First-principles data

With r2SCAN, we obtain for ordered Cd<sub>0.25</sub>Hg<sub>0.75</sub>S<sub>0.75</sub>Se<sub>0.25</sub> in R3m an E<sub>form</sub> of -0.21 eV/atom. With r2SCAN, we obtain for O<sub>7</sub>Si<sub>2</sub>SrTi in Cmcm a largest ω<sub>LO</sub> among the polar modes of 1304 1/cm. Calculations on CaMgIn in P63/mmc with r2SCAN yield a Ca 3d projected DOS at the Fermi level (states/eV per Ca atom) of 0.40, an In 5s projected DOS at the Fermi level (states/eV per In atom) of 0.015 and an In 5p projected DOS at the Fermi level (states/eV per In atom) of 0.66. With r²SCAN+U, we obtain for Ba4GdCo3O12 in Cm a volume per atom of 13.7 Å3/atom. With r²SCAN+rVV10, we obtain for 63.9SiO<sub>2</sub>–19Na<sub>2</sub>O–17B<sub>2</sub>O<sub>3</sub> glass (mol%) (remark: a learned potential made the glass) a longitudinal sound speed c<sub>L</sub> of 5.15 km s⁻¹ and a shear wave speed of 2.99 km s⁻¹. With r²SCAN+SOC, we obtain for N<sub>2</sub>STh<sub>2</sub> in P-3m1 a S (undoped, 900 K) of -93 uV/K. Calculations on beta-SnSe in Cmcm with HSE06+SOC yield an intrinsic a-axis thermopower at 300 K of 774 uV/K, an intrinsic a-axis thermopower at 600 K of 471 uV/K, an intrinsic a-axis thermopower at 900 K of 341 uV/K, a Seebeck coefficient along b at zero doping and T = 300 K of -714 uV/K, a Seebeck coefficient along b at zero doping and T = 600 K of -471 uV/K and a Seebeck coefficient along b at zero doping and T = 900 K of -388 uV/K. Calculations on ordered NbMnNiAl<sub>0.75</sub>Ga<sub>0.25</sub> in P-43m with HISS yield a volume per atom of 13.1 Å3/atom. With r2SCAN, we obtain for Zr2CrPd9 in P4/mmm a bulk modulus of 174 GPa. With r2SCAN, we obtain for PdSi<sub>3</sub>Sr in I4mm a lowest optical phonon frequency at Γ (imaginary shown as negative) of 128.3 1/cm. Calculations on a (110)-oriented film of Al<sub>2</sub>Ru<sub>3</sub>W (≈8-Å-thick layer, film plane {110} in the underlying cubic frame, outermost Al exchanged for Cu) with r2SCAN yield a work function of 4.84 eV. Calculations on AgBa<sub>2</sub>Pd<sub>6</sub>Sb in C2/m with r2SCAN yield a CIE 1976 lightness of 78, a CIE 1976 a* coordinate of -2, a colour coordinate b* of 1 and a chroma in the CIE L*a*b* colour space of 2. With r2SCAN, we obtain for Ni<sub>2</sub>Sc<sub>3</sub>Zn<sub>9</sub> (013) in Immm (nonmagnetic calculation) a surface formation energy of 1.28 J/m2. With r²SCAN with HSE06 band edges, we obtain for V<sub>S</sub> in ordered MgSe<sub>0.5</sub>S<sub>0.5</sub> in R-3m a no-phonon line energy for hole trapping by the defect in charge state +1 of 1.76 eV, an E<sub>rel</sub> (h⁺ capture at q = +1) of 0.81 eV, a mean phonon energy ħω for hole capture at q = +1 of 32 meV, a lower limit of the Huang-Rhys parameter for hole capture at q = +1 of 25.1, a classical activation energy for non-radiative capture of a hole by the defect with charge +1 of 0.28 eV and a PL peak position for radiative hole capture by the +1 charge state of 0.95 eV. Calculations on BCoMnO<sub>5</sub> in P2<sub>1</sub>/c with r2SCAN yield a maximum local magnetic moment of 2.42 μ_B, a μ<sub>0M</sub> of 0.00 T and an energetic preference for ferromagnetism over the lowest-lying alternative ordering of -6 meV per magnetic atom. With HSE06, we obtain for LiMg2GeO3N in Pmn21 an E<sub>form</sub> of -1.88 eV/atom. With HSE06, we obtain for Ga4AlP2N2Sb in Imm2 a computed bandgap of 0.00 eV. Calculations on Li2MgSnBr6 in R3 with r²SCAN+rVV10 yield a V<sub>zz</sub> at the Mg nucleus of 0.062 ×10²¹ V/m², a (V<sub>xx</sub> − V<sub>yy</sub>)/V<sub>zz</sub> at the Mg site of 0.00, a modulus of the magnesium nuclear quadrupole coupling e²Qq/h of 0.298 MHz, a frequency of the uppermost Mg NQR line of 0.090 MHz, a V<sub>zz</sub> at the Sn nucleus of 0.98 ×10²¹ V/m² and a (V<sub>xx</sub> − V<sub>yy</sub>)/V<sub>zz</sub> at the Sn site of 0.00. With revM06, we obtain for CuInS<sub>4</sub>Si in I-4 a computed bandgap of 4.47 eV. Calculations on Na<sub>4</sub>PuS<sub>8</sub>Sc<sub>3</sub> in R-3m with r²SCAN shifted to the HSE06 gap yield a computed optical absorption onset relative to E<sub>g</sub> of 0.10 eV, a photon energy hν at the 10 per micron onset of direct absorption of 2.77 eV, an α<sub>direct</sub> at λ = 589 nm of 2.1 per μm and a η<sub>max</sub> of an ideal 0.5 μm thick solar cell (direct transitions only) of 22.0 %. Calculations on Cs<sub>3</sub>F<sub>2</sub>I in P-3m1 with HSE06 yield a computed minimum direct band gap of 4.284 eV. With r²SCAN+rVV10, we obtain for C<sub>13</sub>H<sub>15</sub>NOS<sub>2</sub> in P2<sub>1</sub> a pressure derivative of the band gap of 7.0 meV/GPa, a computed bandgap volume deformation potential α<sub>V</sub> of -0.07 eV, a computed derivative of the smallest direct gap with respect to ln V of -0.10 eV and a bulk modulus −V(∂P/∂V) of 9.5 GPa. Calculations on double perovskite cesium sodium iron chloride with PBE0 yield a volume per atom of 28.4 Å3/atom. In the lab, it shows a volume of 27.64 Å³/atom (300 K, diffraction). Calculations on KLiPaTe<sub>3</sub> in Cmcm with r²SCAN+rVV10 yield an average partial charge on potassium by Bader partitioning of 0.82 e, an average partial charge on lithium by Bader partitioning of 0.86 e, an average partial charge on protactinium by Bader partitioning of 1.91 e and an average partial charge on tellurium by Bader partitioning of -1.20 e.